Experimentally, Ge2SSe (alloy, Pnma) has a band gap of 1.28 eV (optical absorption). HSE06@PBE gives Ge$_{2}$SSe in Pmn2$_{1}$ a computed bandgap of 1.47 eV.